Q: What does r²SCAN+rVV10 give for C6H8FeN4O3 [P-1]?
A: The principal EFG component Vzz at the Fe site is 3.27 ×10²¹ V/m² and the ηQ(Fe) is 1.

Task: estimate the HSE06 with spin–orbit coupling result for orthorhombic BaNi2P4.
Answer: ratio of a-axis electrical conductivity to relaxation time at room temperature without doping 180 ×10¹⁸ per Ω m s, ratio of a-axis electrical conductivity to relaxation time at 600 K without doping 180 ×10¹⁸ per Ω m s, ratio of a-axis electrical conductivity to relaxation time at 900 K without doping 180 ×10¹⁸ per Ω m s, undoped electrical conductivity over relaxation time along the b axis at room temperature 390 ×10¹⁸ per Ω m s, undoped electrical conductivity over relaxation time along the b axis at 600 K 390 ×10¹⁸ per Ω m s and undoped electrical conductivity over relaxation time along the b axis at 900 K 380 ×10¹⁸ per Ω m s

Task: estimate the r²SCAN with HSE06 band edges result for Sn on the P site in chalcopyrite MgP2Sn (Δμ at the growth limit of lowest defect ΔHf).
Answer: ΔHf (EF = E_VBM + Eg/2) 1.77 eV

Task: estimate the rev-vdW-DF2 result for Cl4KOOs [C2/m].
Answer: average DOS within approximately ±0.2 eV of the Fermi level 0.657 states/eV per atom, spin polarization near the Fermi level -49.53 % and max. atomic spin moment ms 0.535 μ_B

Task: estimate the r²SCAN+rVV10 result for Bi4Sr3Zn2 [C2/m].
Answer: principal EFG component Vzz at the Zn site 1.52 ×10²¹ V/m², ηQ(Zn) 0.13, size of the Zn NMR quadrupolar coupling CQ 4.48 MHz and highest NQR transition frequency for Zn 1.34 MHz

Q: What does r2SCAN meta-GGA give for CuMg [Pm-3m]?
A: The electronic density of states at the Fermi level N(EF) is 0.28 per eV per atom.

Q: What does HSE06 hybrid DFT give for AcGe3Ra [I-42d]?
A: The computed energy band gap is 0.00 eV.

Q: What does r2SCAN meta-GGA give for O9Pb3Ti2Zr [Pmm2]?
A: The specific heat capacity at constant volume cV (T = 298 K) is 0.321 J/(g K).

Task: estimate the r2SCAN meta-GGA result for CrPt14Rh [P4/mmm].
Answer: on-site magnetic moment m_Cr -3.05 μ_B and on-site magnetic moment m_Rh 0.81 μ_B

Q: What does r2SCAN meta-GGA give for LaCo2SbAs [P4/nmm]?
A: The formation enthalpy is -0.64 eV/atom.

Task: estimate the HSE06 hybrid DFT result for FeGaPb [F-43m] (remark: not the ground state).
Answer: cell volume per atom 21.0 A^3/atom

Q: What does r2SCAN meta-GGA give for In5Br3I2 [C2/m]?
A: The density is 4.578 g/cm^3, the ⟨dNN⟩ is 3.220 Å, the lattice parameter along the a axis is 16.81 Å, the b-axis lattice constant is 4.769 Å, the lattice parameter c is 11.99 Å and the angle β between the conventional lattice vectors a and c is 126.3 degrees.

Task: estimate the PBEsol+SOC result for the (110) surface of RhPtNi2 [P4mm] (3.8 Å film).
Answer: total magnetic moment per atom 0.54 μB per atom

Task: estimate the WC result for AuCu2Sn4 [R-3m] (under 2.5 GPa).
Answer: average DOS within approximately ±0.2 eV of the Fermi level 0.386 states/eV per atom

Task: estimate the r²SCAN+SOC result for beta-brass (ZnCu) [Pm-3m].
Answer: cell volume per atom 12.4 A^3/atom
As measured, it has a volume of 12.77 Å³/atom (diffraction).

Q: What does r2SCAN meta-GGA give for CuAu6Zn8 [R-3]?
A: The computed energy gap including spin-orbit interaction is 0.00 eV.

Q: What does r²SCAN+rVV10 give for Cd2SeTe [R3m] (calculated at 300 K)?
A: The lattice contribution to the thermal conductivity is 3.4 W m⁻¹ K⁻¹, the isotopically pure lattice thermal conductivity is 3.4 W m⁻¹ K⁻¹, the lattice contribution to the thermal conductivity with 100 nm grains is 2.0 W m⁻¹ K⁻¹, the thermal diffusivity due to phonons is 2.6 mm²/s, the CV per unit volume is 1.28 MJ/(m³ K) and the heat-capacity-weighted anharmonic linewidth-to-frequency ratio in percent is 3.3.

Q: What does r²SCAN with spin–orbit coupling give for CdGaNd [P-62m] (remark: The undoped crystal's own electrons and holes change the coefficient by 10 μV/K or more up to 10²⁰ per cm³ at 300 K, up to 10²¹ at 600 K and up to 10²¹ at 900 K, and the second set's often at heavier doping and lower temperature too. Those values, of which some even have their sign reversed, hang on the overlap, and on giving electrons and holes the same relaxation time. r2SCAN can close a real gap. In the DFT code and without spin-orbit coupling, HSE06 gives these bands no gap)?
A: The S (undoped, τ ∝ 1/DOS, 300 K) is -5 uV/K, the S (undoped, τ ∝ 1/DOS, 600 K) is -8 uV/K and the S (undoped, τ ∝ 1/DOS, 900 K) is -9 uV/K.

Q: What does r2SCAN meta-GGA give for S5SbSr2Zn [Cmc2_1]?
A: The nearest-neighbour bond length d(Zn–S) is 2.26 Å, the nearest-neighbour bond length d(Sb–S) is 2.51 Å and the nearest-neighbour bond length d(Sr–S) is 2.93 Å.

Q: What does r2SCAN meta-GGA give for Pd5Se8 [F-43m]?
A: The CIELAB lightness is 78, the CIELAB a* is 5, the CIE b* is 1 and the chroma (C*ab) is 5.

Q: What does HSE06 with spin–orbit coupling give for holes in As2CaSr [P-62m]?
A: The (S²σ/τ)_max at room temperature subject to abs(S) ≥ 100 μV/K is 2.9 ×10¹⁰ W/(m K² s) and the (S²σ/τ)_max at T = 600 K subject to abs(S) ≥ 100 μV/K is 12 ×10¹⁰ W/(m K² s).

Q: What does r²SCAN shifted to the HSE06 gap give for Ce2MgN2Se2 [C2/m]?
A: The index of refraction at 589 nm approximately perpendicular to the bc-plane is 3.80, the n(589 nm) at 5° from c is 4.03 and the refractive index nb at 589 nm is 4.10.

Q: What does r2SCAN meta-GGA give for CrNb5Ta2 [Pbam]?
A: The DOS(EF) (with SOC) is 0.97 per eV per atom and the SOC-corrected cohesive energy is 6.23 eV/atom.

Q: What does HSE06+D3(BJ) give for S8TiV2W [Pmm2]?
A: The total magnetic moment per atom is 0.15 μB per atom.